DFT results

C<sub>12</sub>H<sub>11</sub>ClO in Cc / r²SCAN+rVV10 / volume: 9.3 Å³/atom
Hf<sub>3</sub>ZrSe<sub>6</sub>Te<sub>2</sub> in Cm / HSE06+D3 / calculated smallest direct gap: 0.483 eV
Np2N3 in Ia-3 / r2SCAN / volume: 15.3 Å³/atom [experiment: volume = 15.10 Å³/atom (298 K, diffraction)]
InGa7N8 in Cm, electrons / HSE06 with spin–orbit coupling / Seebeck coefficient at 600 K (doping 1e+18 per cm³): -370 μV/K / Seebeck coefficient at 600 K (doping 1e+19 per cm³): -184 μV/K / Seebeck coefficient at 600 K (doping 1e+20 per cm³): -57 μV/K
CdIn<sub>4</sub>Sb<sub>4</sub>S in R3m / r²SCAN+rVV10 / density: 5.51 g/cm³ / energy above competing phases: 36 meV/atom / cohesive energy: 2.90 eV/atom / states at Fermi level: 0.00 per eV per atom
Rb3PO4 in Pnma / r2SCAN / electron effective mass: 0.53 m_e
In<sub>2</sub>GaNpCl<sub>6</sub> in R3 / r²SCAN+U / sizes of spin moments (with spin-orbit coupling, Np): 3.56 μB / net spin moment (with spin-orbit coupling): 3.88 μB per formula unit
PtCu<sub>2</sub>(11-20) surface in P-3m1, t<sub>film</sub> = 5.3 Å / HSE06 / calculated band gap: 0.00 eV
Sc<sub>9</sub>Te<sub>2</sub> in Cmc2<sub>1</sub> / r2SCAN / elastic constant (C44): 37.4 GPa / elastic constant (C55): 50.4 GPa / elastic constant (C66): 54.4 GPa
Bi<sub>2</sub>ScIrO<sub>8</sub> in Cmmm / r2SCAN / nearest neighbours (Ir–O): 1.91 Å / nearest neighbours (Sc–O): 2.09 Å / nearest neighbours (Bi–O): 2.15 Å
Ni<sub>2</sub>Pt<sub>2</sub>Cu in Immm / r2SCAN / volume: 12.9 Å³/atom
MgGa<sub>2</sub>I<sub>8</sub> in C2/m, 300 K / r²SCAN+rVV10 / median free path (heat carriers): 8.7 nm / median speed (heat carriers): 1.2 km/s / median lifetime (heat carriers): 6.7 ps
glassy O-Hf-Si (16.7 at.% Hf and 16.7 at.% Si, balance O), Cl<sub>O</sub> defect, mean value for the sites sampled / HSE06 (remark: this method failed its lab check; a learned potential made the glass; the carrier often lies away from the defect) / transition level above valence band (0/-1): 3.59 eV / transition level below conduction band (0/-1): 2.35 eV / transition level above valence band (+1/-1): 4.26 eV / transition level below conduction band (+1/-1): 1.67 eV
Bi<sub>6</sub>Ti<sub>3</sub>WO<sub>18</sub> in P1 / HSE06 / calculated least direct gap: 3.75 eV / calculated band gap with spin-orbit coupling: 3.51 eV / calculated least direct gap with spin-orbit coupling: 3.67 eV
RbAg<sub>2</sub>RhF<sub>6</sub> in R-3 / PBEsol / lowest optical phonon at the zone centre (negative if imaginary): 57.77 cm⁻¹ / mean electronic relative permittivity: 3.187 / long-wavelength refractive index (mean over directions): 1.785 / birefringence (extraordinary less ordinary index): -0.020
Cs₂TlPaS₄ (cesium thallium protactinium sulfide) in P2/m / r²SCAN+rVV10 / calculated least direct gap with spin-orbit coupling: 1.22 eV
Bi2MnSe4 in C2/m, (001) surface, ending in Se over Bi, from the bulk band edges / r²SCAN+rVV10 / surface electron affinity: 3.85 eV
Sr<sub>3</sub>Pd<sub>2</sub>B<sub>2</sub>ON<sub>2</sub> in I4/mmm / r²SCAN+rVV10 / volume: 15.2 Å³/atom
Ag2NiTi2S6 in P-31m / r2SCAN / gap slope with pressure: -35.5 meV/GPa / calculated gap slope with log volume: 2.43 eV / calculated least direct gap slope with log volume: 2.04 eV / log moment slope with log volume: 0.04 / hydrostatic bulk modulus: 68.4 GPa
Y2IrAuAl4 in Amm2 / r2SCAN / width of hyperbolic range: 0.00 eV / mean interband ε2 from 800 to 2500 nm: 24
Pr<sub>3</sub>CBr<sub>5</sub> in P-1 / HSE06 (remark: 4f levels left out) / calculated band gap: 0.87 eV
ZrNi4Sb in F-43m / r2SCAN (remark: metallic, and in good metals electrons carry most of the heat) / bulk over shear modulus: 2.99 / longitudinal sound speed: 5.31 km/s / transverse sound speed: 2.55 km/s / mean sound speed: 2.87 km/s / Debye temperature: 358 K / minimum lattice thermal conductivity: 1.0 W/(m K)
Be<sub>2</sub>GeSiN<sub>4</sub> in I-4 / Boltzmann equation in the hybrid HSE06 / share of the lattice thermal conductivity that is tunnelling between modes at 300 K by the Boltzmann equation in HSE06: 0.00 % / ratio of the best direction's lattice thermal conductivity to the worst's at 300 K by the Boltzmann equation in HSE06: 1.22 / lattice thermal conductivity in its worst direction at 300 K by the Boltzmann equation in HSE06: 92.21 W/(m K) / mean width of the phonons, as a share of their frequency, at 300 K by the Boltzmann equation in HSE06: 0.20 % / mean lattice thermal conductivity in HSE06 at 300 K: 98.9 W/(m K)
MgTa3Fe8 in R3m / PBEsol / volume: 12.6 Å³/atom